| Crystal | Symmetry | System | Functional | Result | experiment |
|---|---|---|---|---|---|
| Te$_{2}$O$_{5}$ (001) | #4 | outermost layer O, subsurface Te, from the bulk band edges | DFT (r2SCAN) | surface ionization energy 7.65 eV | - |
| Th$_{3}$N$_{4}$ | #166 | - | BLYP | lattice constant a 3.913 Å; lattice constant c 28.208 Å | a = 3.873, c = 27.384 Å (diffraction) |
| BS (0001) | #194 | - | r²SCAN+rVV10 | surface ionization energy 5.83 eV | - |
| NaSm$_{3}$GeS$_{7}$ | #173 | - | DFT (r2SCAN) | largest shear thickness coupling k2 16.5 %; largest clamped film e31f 1.33 C/m²; largest harvesting figure 9.0 GPa | - |
| orthorhombic NiGe | Pnma | +2% uniaxial strain along [001] | DFT (r2SCAN) | density of states within about 0.2 eV of the Fermi level 0.326 states/eV per atom; energy relative to the unstrained cell 1.880 meV/atom; uniaxial stress, positive in tension 2.167 GPa | - |
| LaTc2Al2B | P4/mmm | - | DFT (r2SCAN) | width of hyperbolic range 0.00 eV; mean interband ε2 from 800 to 2500 nm 33 | - |
| Sc$_{6}$BiAs$_{2}$Se$_{3}$ | #12 | - | DFT (r2SCAN) | resistivity times mean free path along worst axis 36.5 ×10⁻¹⁶ Ω m² | - |
| NaTlF$_{4}$ | #152 | - | DFT (r2SCAN) | shear modulus 26.8 GPa; Young's modulus 70.8 GPa; Poisson ratio 0.32; density 6.34 g/cm³; hydrostatic bulk modulus 66.1 GPa; universal anisotropy index 0.96 | - |